PET-OMat-S (machine-learned potential) run on weberite-type La₃TaO₇ (No. 63), uniaxial strain ∥ [100]: -1% finished: volume = 15.2 Å³ per atom
r²SCAN+rVV10 run on ZnGaAlTe₄ (No. 82) finished: volume = 30.3 Å³ per atom
PBE0 run on platinum manganese (No. 123) finished: volume = 15.1 Å³ per atom [experiment: volume = 14.66 Å³/atom (diffraction)]
optB86b-vdW run on MoWPt₈ (No. 83) finished: volume = 15.3 Å³ per atom